First-principles data

| Formula | Symmetry | System | Theory | Remark | Result | lab value |
|---|---|---|---|---|---|---|
| cubic TiNi4Cu | F-43m, No. 216 | at 10 GPa | PBEsol+DMFT | - | electronic specific-heat coefficient γ 11.526 mJ/(mol K²) | - |
| tetragonal Ag2BeGeSe4 | I-4, No. 82 | - | r²SCAN | - | C_V at 50 K 76.0 J/(mol K); C_V at 100 K 128.8 J/(mol K); C_V at 200 K 169.6 J/(mol K); C_V at 298 K 184.0 J/(mol K); C_V at 600 K 195.2 J/(mol K); C_V at 1000 K 197.6 J/(mol K) | - |
| hexagonal NaNbSe2 | P63/mmc, No. 194 | - | GGA-PBEsol | - | minimum optical phonon frequency ω_min at the Γ point (imaginary modes negative) 39.94 cm^-1; direction-averaged CLTE at 300 K 12.68 10⁻⁶/K; α_⊥c(300 K) 9.309 10⁻⁶/K; linear thermal expansivity along c at 300 K 19.43 10⁻⁶/K; average Grüneisen parameter at 300 K 1.330; isobaric heat capacity at 300 K 94.44 J/(mol K) | - |
| tetragonal TiNbPt6 | P4/mmm, No. 123 | - | r²SCAN | - | hull distance 80 meV/atom; cohesive energy E_c 6.39 eV atom⁻¹; density of states at the Fermi level 0.75 per eV per atom; band-structure Sommerfeld coefficient γ_band 14.16 mJ/(mol K²); volumetric mass density 17.68 g/cm3; formation energy with SOC -0.723 eV atom⁻¹ | - |
| monoclinic CuMnP2S6 | C2, No. 5 | - | r²SCAN+rVV10 | - | S_vib(50 K) 34 J/(mol K); S_vib(100 K) 94 J/(mol K); S_vib(200 K) 201 J/(mol K); S_vib(298 K) 282 J/(mol K); S_vib(600 K) 442 J/(mol K); S_vib(1000 K) 566 J/(mol K) | - |
| orthorhombic InGa2Al2P5 | Imm2, No. 44 | - | r²SCAN | - | minimum optical phonon frequency ω_min at the Γ point (imaginary modes negative) 68.14 cm^-1; direction-averaged CLTE at 300 K 3.927 10⁻⁶/K; average Grüneisen parameter at 300 K 0.600; isobaric heat capacity at 300 K 214.2 J/(mol K); standard entropy at 298.15 K 248.8 J/(mol K) | - |
| orthorhombic Ta5In | Cmmm, No. 65 | - | r²SCAN | - | hull distance 31 meV/atom; cohesive energy E_c 7.01 eV atom⁻¹; density of states at the Fermi level 0.87 per eV per atom; band-structure Sommerfeld coefficient γ_band 12.24 mJ/(mol K²); volumetric mass density 15.29 g/cm3; formation energy with SOC 0.018 eV atom⁻¹ | - |
| AuNbS2 | P-6m2 | - | r²SCAN | - | hull distance 0.0 meV/atom; cohesive energy E_c 4.89 eV atom⁻¹; density of states at the Fermi level 0.05 per eV per atom; band-structure Sommerfeld coefficient γ_band 0.48 mJ/(mol K²); volumetric mass density 7.82 g/cm3; formation energy with SOC -0.942 eV atom⁻¹ | - |
| rhombohedral Ni3Co3S8 | R-3m, No. 166 | - | r²SCAN | - | hull distance 0.0 meV/atom; cohesive energy E_c 4.23 eV atom⁻¹; density of states at the Fermi level 0.48 per eV per atom; band-structure Sommerfeld coefficient γ_band 15.8 mJ/(mol K²); volumetric mass density 5.00 g/cm3 | - |
| orthorhombic Pd6PtAu5 | Immm, No. 71 | - | r²SCAN | - | hull distance 30 meV/atom; cohesive energy E_c 4.02 eV atom⁻¹; density of states at the Fermi level 0.91 per eV per atom; band-structure Sommerfeld coefficient γ_band 25.7 mJ/(mol K²); volumetric mass density 15.75 g/cm3; formation energy with SOC -0.081 eV atom⁻¹ | - |
| amorphous Sn64Ga27Zn9 oxide | - | - | r²SCAN+rVV10 | a learned potential made the glass | vibrational entropy S_vib at 300 K 2.36 k_B per atom; zero-point vibrational energy 68.8 meV/atom | - |
| monoclinic LaYRu | P21/c, No. 14 | - | r²SCAN | - | hull distance 58 meV/atom; cohesive energy E_c 5.05 eV atom⁻¹; density of states at the Fermi level 0.49 per eV per atom; band-structure Sommerfeld coefficient γ_band 3.48 mJ/(mol K²); volumetric mass density 6.21 g/cm3 | - |
| tetragonal CaPt3P | P4/nmm, No. 129 | - | r²SCAN | - | C_V at 50 K 50.5 J/(mol K); C_V at 100 K 84.5 J/(mol K); C_V at 200 K 109.0 J/(mol K); C_V at 298 K 116.5 J/(mol K); C_V at 600 K 122.5 J/(mol K); C_V at 1000 K 124.0 J/(mol K) | - |
| Rh2NiSe6 | P-1 | - | PBEsol+DMFT | - | electronic specific-heat coefficient γ 9.900 mJ/(mol K²) | - |
| cubic SrY6Te8 | Fm-3m, No. 225 | - | r²SCAN+rVV10 | - | hull distance 42 meV/atom; cohesive energy E_c 4.86 eV atom⁻¹; density of states at the Fermi level 0.33 per eV per atom; band-structure Sommerfeld coefficient γ_band 11.7 mJ/(mol K²); volumetric mass density 5.86 g/cm3; formation energy with SOC -1.651 eV atom⁻¹ | - |
| tetragonal WRhPt | I4mm, No. 107 | - | r²SCAN | - | hull distance 57 meV/atom; cohesive energy E_c 6.61 eV atom⁻¹; density of states at the Fermi level 0.70 per eV per atom; band-structure Sommerfeld coefficient γ_band 4.95 mJ/(mol K²); volumetric mass density 17.96 g/cm3; formation energy with SOC -0.232 eV atom⁻¹ | - |
| CaSF | Cmce | - | r²SCAN | - | C_V at 50 K 11.1 J/(mol K); C_V at 100 K 36.0 J/(mol K); C_V at 200 K 59.4 J/(mol K); C_V at 298 K 66.9 J/(mol K); C_V at 600 K 72.6 J/(mol K); C_V at 1000 K 74.1 J/(mol K) | - |
| monoclinic Nb2S3O | Pm, No. 6 | - | PBEsol+DMFT | - | electronic specific-heat coefficient γ 8.814 mJ/(mol K²) | - |
| tetragonal Zr5Ga | P4/mmm, No. 123 | - | r²SCAN | - | hull distance 115 meV/atom; cohesive energy E_c 5.36 eV atom⁻¹; density of states at the Fermi level 1.13 per eV per atom; band-structure Sommerfeld coefficient γ_band 16.02 mJ/(mol K²); volumetric mass density 6.65 g/cm3 | - |
| tarbuttite (Zn2(PO4)(OH)) | - | - | r²SCAN | - | S_vib(50 K) 10.8 J/(mol K); S_vib(100 K) 39.6 J/(mol K); S_vib(200 K) 99.0 J/(mol K); S_vib(298 K) 151.2 J/(mol K); S_vib(600 K) 269.1 J/(mol K); S_vib(1000 K) 370.8 J/(mol K) | - |
| Cu8Si | Fm-3m | - | r²SCAN, harmonic, at constant volume | - | lattice specific heat at 298 K in the harmonic approximation (r2SCAN) 210.6 J/(mol K) | - |
| tetragonal Nb5GaSi2 | I4/mcm, No. 140 | - | r²SCAN | - | hull distance 0.0 meV/atom; cohesive energy E_c 6.20 eV atom⁻¹; density of states at the Fermi level 0.28 per eV per atom; band-structure Sommerfeld coefficient γ_band 5.20 mJ/(mol K²); volumetric mass density 7.47 g/cm3 | - |
| B3 ZnO | - | - | LDA | - | direction-averaged CLTE at 300 K 2.584 10⁻⁶/K; average Grüneisen parameter at 300 K 0.438; isobaric heat capacity at 300 K 39.50 J/(mol K); standard entropy at 298.15 K 43.72 J/(mol K) | ZnO (P63mc): Grüneisen parameter = 0.81, standard entropy = 10.4 cal/(mol K) (298 K, heat capacity integration); ZnO (wurtzite, P63mc): heat capacity = 40.2 J/(mol K) (298 K); ZnO (zincite, P63mc): linear thermal expansion coefficient = 4 10⁻⁶/K |
| Hf6AlP2 | P-62m | - | r²SCAN | - | hull distance 84 meV/atom; cohesive energy E_c 6.17 eV atom⁻¹; density of states at the Fermi level 0.23 per eV per atom; band-structure Sommerfeld coefficient γ_band 4.86 mJ/(mol K²); volumetric mass density 11.47 g/cm3; formation energy with SOC -0.775 eV atom⁻¹ | - |
| tetragonal La2FeCuN | P4/mmm, No. 123 | - | r²SCAN | - | hull distance 99 meV/atom; cohesive energy E_c 4.83 eV atom⁻¹; density of states at the Fermi level 0.68 per eV per atom; band-structure Sommerfeld coefficient γ_band 8.05 mJ/(mol K²); volumetric mass density 6.77 g/cm3 | - |
| tetragonal Ba2Ca4Rh | I4/mmm, No. 139 | - | r²SCAN | - | hull distance 82 meV/atom; cohesive energy E_c 2.65 eV atom⁻¹; density of states at the Fermi level 0.52 per eV per atom; band-structure Sommerfeld coefficient γ_band 8.61 mJ/(mol K²); volumetric mass density 2.70 g/cm3 | - |
| orthorhombic PdCu5Ge2 | Pbam, No. 55 | - | r²SCAN | - | hull distance 61 meV/atom; cohesive energy E_c 3.96 eV atom⁻¹; density of states at the Fermi level 0.33 per eV per atom; band-structure Sommerfeld coefficient γ_band 6.16 mJ/(mol K²); volumetric mass density 9.22 g/cm3 | - |
| orthorhombic PtAu6In | Amm2, No. 38 | - | r²SCAN | - | hull distance 65 meV/atom; cohesive energy E_c 3.67 eV atom⁻¹; density of states at the Fermi level 0.34 per eV per atom; band-structure Sommerfeld coefficient γ_band 6.40 mJ/(mol K²); volumetric mass density 17.63 g/cm3; formation energy with SOC -0.086 eV atom⁻¹ | - |
| wurtzite MgSe | P63mc, No. 186 | - | r²SCAN, harmonic | - | r²SCAN-calculated S_vib at 298 K 64.6 J/(mol K); r2SCAN frequency of the highest-lying Γ phonon before the LO-TO correction 295 cm^-1; r2SCAN most negative phonon frequency (0 if no imaginary modes) 0 cm^-1; lowest zone-center optical phonon frequency from r2SCAN (imaginary modes shown as negative) 60 cm^-1; phonon DOS centroid (r2SCAN) 191 cm^-1; r2SCAN ZPE 35.4 meV/atom | MgSe (phase not stated): standard entropy = 62.8 J/(mol K) (298 K) |
| CrB-type NbB | - | - | r²SCAN | - | equilibrium volume at 300 K 11.51 A^3/atom; density at 300 K 7.48 g/cm3; B_static 271 GPa; bulk modulus at 0 K 266 GPa; bulk modulus at 300 K 264 GPa; heat capacity at constant pressure (T = 300 K) 37.2 J/(mol K) | volume = 11.39 Å³/atom (diffraction), density = 7.6 g/cm³ (Bf, orthorhombic) |
| Ce2RuZn4 | P4/nmm | - | r²SCAN | - | hull distance 0.0 meV/atom; cohesive energy E_c 3.30 eV atom⁻¹; density of states at the Fermi level 0.70 per eV per atom; band-structure Sommerfeld coefficient γ_band 11.48 mJ/(mol K²); volumetric mass density 8.10 g/cm3 | - |
| ZnInON | Pmc21 | - | r²SCAN | - | C_V at 50 K 18.0 J/(mol K); C_V at 100 K 39.2 J/(mol K); C_V at 200 K 65.6 J/(mol K); C_V at 298 K 79.6 J/(mol K); C_V at 600 K 93.6 J/(mol K); C_V at 1000 K 97.6 J/(mol K) | - |